Computed values

DFT-PBEsol run on GeSi4C5 (space group I-4) finished: elastic constant C13 = 132.8 GPa, elastic constant C33 = 377.7 GPa, elastic constant C44 = 231.3 GPa, Poisson's ratio (Hill average) = 0.173, Vickers hardness (empirical estimate) = 27.03 GPa, longitudinal speed of sound in a polycrystal = 10.88 km/s
DFT-r2SCAN run on NbMn₃B₂ (space group P6/mmm, no. 191) finished: interband ε2 (3 eV) = 17, interband ε2 (5 eV) = 12
DFT-r2SCAN run on Mg₂Rh₄GaSi (space group P4/mmm, no. 123) finished: interband ε2 (3 eV) = 10, interband ε2 (5 eV) = 4.9
DFT-r2SCAN run on Li3Tb2ErSe6 (space group C2/m) finished: electron density of states mass = 1.1 m_e, effective density of conduction states at 300 K = 3.1e+19 per cm³, distance to the next conduction band = 0.56 eV, hole mass = 0.77 m_e, hole density of states mass = 2.1 m_e, effective density of valence states at 300 K = 7.8e+19 per cm³
r2SCAN+U run on Sr₂UPuO₆ (space group P2₁/c, no. 14) finished: site moments (U) = 0.98 μB, site moments (Pu) = 4.30 μB
PET-MAD-S 1.6 (machine-learned potential) run on Nb4RuAlN2 (space group P-6m2) finished: lowest optical phonon at the zone centre (negative if imaginary) = 54.90 cm⁻¹
DFT-r2SCAN run on Nb₃VCo₂Ni₂Sn₄ (space group Cmm2, no. 35) finished: density = 8.24 g/cm³, energy above competing phases = 43 meV/atom, cohesive energy = 4.85 eV/atom, states at Fermi level = 0.33 per eV per atom
DFT-r2SCAN run on Ba₈In₆O₁₇ (space group C2/m, no. 12) finished: hole mass (along [10−1]) = 0.53 m_e, hole mass (along b) = 6.5 m_e, hole mass (along [101]) = 8.9 m_e
DFT-r2SCAN run on zinc orthovanadate (Zn₃V₂O₈) (space group C2/c, no. 15) finished: highest polar longitudinal frequency = 987 cm-1
r2SCAN+rVV10 run on Ag₃P₂S₈ (space group P3̄m1, no. 164) finished: states at the Fermi level per eV per atom of its element (Ag 4d) = 0.19, states at the Fermi level per eV per atom of its element (P 3p) = 0.011, states at the Fermi level per eV per atom of its element (S 3p) = 0.24
PET-OMat-S (machine-learned potential) run on TaVMo₂ (space group Cmmm, no. 65) finished: bulk modulus = 220 GPa
DFT-r2SCAN run on CaRh₂Ge (space group P6₃/mmc, no. 194) finished: states at the Fermi level = 0.53 per eV per atom
DFT-r2SCAN run on Ca₃PtZn₈ (space group R3̄m, no. 166) finished: absorption of a small sphere in water (400 to 700 nm) = 22 μm²/μm³, absorption of a small sphere in water (700 to 1350 nm) = 4.4 μm²/μm³
r2SCAN+rVV10 run on RbKZn₂Br₆ (space group C2/c, no. 15) finished: energy above hull = 50 meV/atom, cohesive energy = 2.78 eV/atom, density = 3.44 g/cm³
DFT-r2SCAN run on SrZnSn(PO₄)₂ (space group P1̄, no. 2) finished: energy above hull = 38 meV/atom, cohesive energy = 5.18 eV/atom, density = 4.11 g/cm³, formation energy with spin-orbit coupling = -2.404 eV/atom
DFT-r2SCAN run on Y₄PtZn₂Al (space group R3̄m, no. 166), (112̄0)-oriented surface, 9.9 Å film finished: work function = 3.40 eV
DFT-r2SCAN run on Sc8PSe3S4 (space group R-3m) finished: permittivity at 633 nm (ε1) = -3.8, permittivity at 633 nm (ε2) = 4.6
DFT-r2SCAN run on Nd4Cu(TeO3)5Cl3 (space group C2) finished: distance to the next valence band = 0.00 eV
DFT-r2SCAN run on FeNi (space group C2/m, no. 12) finished: unscreened plasma energy of free electrons = 6.53 eV, least unscreened plasma energy over polarisations = 6.08 eV, lowest plasmon = 13.80 eV, plasmonic quality −ε1/ε2 at 633 nm = 0.19, sunlight absorbed by an opaque piece = 35 %, daylight through a 10 nm film = 19 %
r2SCAN+rVV10 run on praseodymium oxysulfide (Pr₂O₂S) (space group P3̄m1, no. 164) finished: energy of formation = -3.37 eV/atom; vs observed: formation enthalpy = -1743 kJ/mol (powder, average of compiled experimental values)
DFT (LDA) run on Ag₇PbP₃S₁₂ (space group P2₁/c, no. 14) finished: energy of formation = -0.23 eV/atom
r2SCAN+rVV10 shifted to the HSE06 gap run on C₃S₂Cl₄ (space group P2₁/c, no. 14) finished: refractive index at 589 nm (at 12° from a) = 1.65, refractive index at 589 nm (along b) = 2.28, refractive index at 589 nm (at 46° from c) = 2.30
LAK run on δ-titanium hydride (space group Fm3̄m, no. 225), +2% uniaxial strain along [110] finished: density of states within about 0.2 eV of the Fermi level = 0.348 states/eV per atom, energy relative to the unstrained cell = -4.477 meV/atom, uniaxial stress, positive in tension = -1.354 GPa
DFT-HSE06 run on gallium nitride (GaN), complex formed by a lithium-for-gallium substitution and a lithium-for-gallium substitution (remark: the host may rearrange around Li_Ga–Li_Ga(-1)) finished: metastable transition level above valence band (-1/-2) = 1.75 eV, metastable transition level below conduction band (-1/-2) = 1.45 eV
r2SCAN+D3(BJ) run on AuSe6Br2 (space group P-1), neutral Se-on-Br antisite, 27-atom cell, from the pure elements finished: defect formation energy = 0.83 eV
r2SCAN+rVV10 run on TaB₂(101̄1) on top of CsAu(110) (remark: this method failed a lab check: work of separation) finished: work of separation = 0.97 J/m²
DFT-HSE06 run on RbNaGa2Cl8 (space group R-3) finished: computed least direct gap = 6.08 eV, computed band gap with spin-orbit coupling = 6.04 eV
DFT-r2SCAN run on Tm2Fe2Si2C (space group C2/m) finished: resistivity times mean free path along worst axis = 65.3 ×10⁻¹⁶ Ω m²
DFT-r2SCAN run on Mg₃RhCu₂ (space group P4/mmm, no. 123) finished: interband ε2 (3 eV) = 8.1, interband ε2 (5 eV) = 4.5
BEEF-vdW run on Co₂Fe₂Ni₃ (space group Cm, no. 8), on the lattice of Co2Pd2Ni3 finished: density of states within about 0.2 eV of the Fermi level = 1.161 states/eV per atom, spin polarisation near the Fermi level = -72.57 %, largest spin moment on one atom = 2.797 μB
DFT-r2SCAN run on Pb2EuAl3O8 (space group Pn-3m) finished: mean Bader basin volume (Pb) = 25.2 Å³, mean Bader basin volume (Eu) = 15.4 Å³, mean Bader basin volume (Al) = 3.5 Å³, mean Bader basin volume (O) = 17.2 Å³
DFT-r2SCAN run on Sc₃Zn₇Al₂ (space group R3̄m, no. 166) finished: field gradient Vzz (Al) = -0.95 ×10²¹ V/m², field gradient's asymmetry (Al) = 0.03, quadrupole coupling size (Al) = 3.38 MHz, highest NQR line (Al) = 1.01 MHz